With PET-MAD-S 1.6 (machine-learned potential), we obtain for Au2MoNb2 (I4/mmm, No. 139) (remark: without LO-TO splitting) a maximum zone-center phonon frequency (no LO-TO splitting) of 213 1/cm.

With r2SCAN meta-GGA, we obtain for β-silver cadmium iodide (I-42m, No. 121) (biaxially strained by +2.4% in the (100) plane) a wavenumber of the lowest-lying optical phonon at the Brillouin zone centre (negative if imaginary) of 27.21 1/cm, an average high-frequency dielectric constant of 4.266 and a polarization-averaged long-wavelength refractive index of 2.065.

Calculations on Fm-3m Pt(100) on P-421m AgYTe2(001) with r2SCAN+rVV10 with HSE06 band edges (remark: this method failed a lab check: a barrier's change between two metals on one substrate) yield a φ_Bn of 0.543 eV and a φ_Bp of 0.894 eV.

With HSE06 hybrid DFT, we obtain for Hg2Cd4SeTe5 (Cm, No. 8) (at 3 GPa) a V/N of 32 Å³/atom.

With r2SCAN+U and HSE06, we obtain for bismuth manganite (Pnma, No. 62) a low-frequency dielectric constant of 73. As measured, BiMnO3 (monoclinic distorted perovskite, C2/c) has a static permittivity of 18.5 (single crystal, 300 K, infrared reflectivity).

Calculations on the O_{S} defect in UBa2Na2O2S4 (P-1, No. 2) (on the 2i (0.1, 0.2, 0.62) site) with r2SCAN with HSE06 band edges yield a transition level ε(+1/0) measured from the VBM of 0.51 eV and a transition level ε(+1/0) measured down from the CBM of 2.05 eV.

With r2SCAN meta-GGA, we obtain for Na2CaF4 (I41/amd) a number of electrons in occupied 2p states per F atom of 5.8 and a normalized first moment of the occupied F 2p projected density of states about the VBM of -0.84 eV.

With r2SCAN meta-GGA, we obtain for TiPt2Si (Cmcm, No. 63) a DOS at the Fermi level of 0.51 per eV per atom.

Calculations on CaSrGe2N4 (I-4, No. 82) with r2SCAN meta-GGA yield a conduction-band effective mass of 0.33 m_0.

With r2SCAN+rVV10, we obtain for glassy C20H26N31Si23 (2.621 g/cc) (remark: a learned potential made the glass; this method failed its lab check; its conductivities tend to be low) a κ_AF(600 K) of 1.47 W/(m K).

With r2SCAN meta-GGA, we obtain for silver metaphosphate (Pnma, No. 62) a G of 8.3 GPa, an elastic modulus (E) of 20.9 GPa, a Poisson ratio (ν) of 0.26, a D_calc of 4.48 g/cm^3, a hydrostatic bulk modulus of 12.5 GPa and an A^U of 19.

With DFT (PBEsol), we obtain for Pt2Ti2GeSi (R3m, No. 160) a V/N of 17 Å³/atom.

Calculations on VMg4N4 (P-1, No. 2) with r2SCAN meta-GGA yield an enthalpy of formation of -1.0 eV per atom.

With r2SCAN meta-GGA, we obtain for V4TaTi (F-43m, No. 216) an imaginary dielectric function ε_2 (interband only) at 0.5 eV of 90, an imaginary dielectric function ε_2 (interband only) at 0.75 eV of 42, an imaginary dielectric function ε_2 (interband only) at 1 eV of 38, an imaginary dielectric function ε_2 (interband only) at 1.25 eV of 33, an imaginary dielectric function ε_2 (interband only) at 1.5 eV of 32 and an imaginary dielectric function ε_2 (interband only) at 2 eV of 43.

Calculations on KCuPaTe3 (Cmcm) with r2SCAN+rVV10 shifted to the HSE06 gap yield a computed excess of the optical onset over the energy gap of 0.25 eV, a threshold energy for direct absorption of 10 per micrometer of 3.03 eV, a coefficient of direct absorption for 589 nm light of 2.6 per μm and an ideal PCE at 0.5 μm absorber thickness (direct transitions only) of 17.8 %.

With r2SCAN meta-GGA, we obtain for Zn3AuY (P21/m, No. 11) a closest Zn–Zn contact distance of 2.61 Å, a first-neighbor distance r(Au–Zn) of 2.65 Å and a first-neighbor distance r(Y–Au) of 2.96 Å.

Calculations on PdNi5 (R32, No. 155) with SevenNet-l3i5 (machine-learned potential) yield an enthalpy of formation of 0.0 eV per atom.

With r2SCAN+rVV10, we obtain for I4/mmm Mn2Au(001) on Pm-3m CoAl(110) a work of separation per unit area of 3.43 J m⁻² and a shortest interatomic distance across the interface of 2.26 Å.

Calculations on AlCuSeS (Cc, No. 9) with r2SCAN meta-GGA yield an electron DOS mass m_de of 0.20 m_0, an electron effective density of states (Nc) at room temperature of 2.2e+18 per cm³, a ΔE to next CB of 0.19 eV, a m_h* of 0.92 m_0, a hole DOS mass m_dh of 1.1 m_0 and an effective density of states for holes at room temperature of 2.9e+19 per cm³.

Calculations on Al4GaCa5Si5 (P-6m2, No. 187) with r2SCAN meta-GGA yield a bulk modulus B_0 of 59 GPa.

Calculations on the V_{Se} defect in As2TeSe2 (C2/m, No. 12) (on the 4i (0.14, 0, 0.97) site) with r2SCAN+rVV10 with HSE06 band edges (remark: further charges may be stable; The perfect crystal gains by a distortion that a defect or a carrier set off in another calculation, so it is probably unstable at 0 K, and these numbers are for the undistorted form) yield a transition level ε(+2/0) measured down from the CBM of 0.49 eV.

With r2SCAN meta-GGA, we obtain for Bi2AuPd (P-3m1, No. 164) a V/N of 24 Å³/atom.

Calculations on Ca2BN2Cl (Pnma, No. 62) with HSE06 hybrid DFT yield a computed energy band gap of 4.6 eV. Measurements on it find a band gap of 3.99 eV (powder, diffuse reflectance).

Calculations on spinel Al2HgSe4 with r2SCAN meta-GGA yield a number of electrons in occupied 5d states per Hg atom of 10, a normalized first moment of the occupied Hg 5d projected density of states about the VBM of -6.49 eV, a number of electrons in occupied 3p states per Al atom of 1.7, a number of electrons in occupied 4p states per Se atom of 4.7 and a normalized first moment of the occupied Se 4p projected density of states about the VBM of -2.43 eV.

With HSE06 + spin-orbit coupling, we obtain for p-type carriers in TlBS2 (R-3m, No. 166) a 900 K Seebeck coefficient when doped to 1e+18 carriers per cubic centimeter of 797 μV/K, a 900 K Seebeck coefficient when doped to 1e+19 carriers per cubic centimeter of 598 μV/K, a 900 K Seebeck coefficient when doped to 1e+20 carriers per cubic centimeter of 400 μV/K and a 900 K Seebeck coefficient when doped to 1e+21 carriers per cubic centimeter of 201 μV/K.

Calculations on Sn2GaNi3 (P6/mmm, No. 191) with RPBE (remark: −1.51 eV on another face) yield a *CO adsorption energy ΔE from RPBE of -1.03 eV.

Calculations on PaRb2Br4Cl2 (C2/m, No. 12) with r2SCAN+rVV10 yield a mean Bader basin volume V_Bader of Rb of 29.6 Å^3, a mean Bader basin volume V_Bader of Pa of 20.1 Å^3, a mean Bader basin volume V_Bader of Br of 39.6 Å^3 and a mean Bader basin volume V_Bader of Cl of 33.2 Å^3.

With r2SCAN+rVV10, we obtain for HoRbS2 (R-3m, No. 166) (temperature: 600 K) a 3rd-order/2nd-order force ratio in percent for thermal displacements with classical statistics of 28, a 100 × τ_4ph⁻¹/τ_total⁻¹ for heat-carrying modes of 18 and a percentage contribution of tunneling to thermal conductivity of 5.

Calculations on the (110) surface of HoPdBi (F-43m) (ending in HoPdBi over HoPdBi) with r2SCAN meta-GGA yield an E_vac − E_F of 3.6 eV.

With DFT (PBEsol), we obtain for molybdenum triboride (C2/m, No. 12) an elastic-constant Debye temperature T_D of 874.9 K.

Calculations on AlMgBO4 (Pnma, No. 62) with r2SCAN meta-GGA yield a bulk modulus B_0 of 180 GPa.

With HSE06 hybrid DFT, we obtain for MoZnF5 (P21/c, No. 14) a computed direct band gap of 3.79 eV.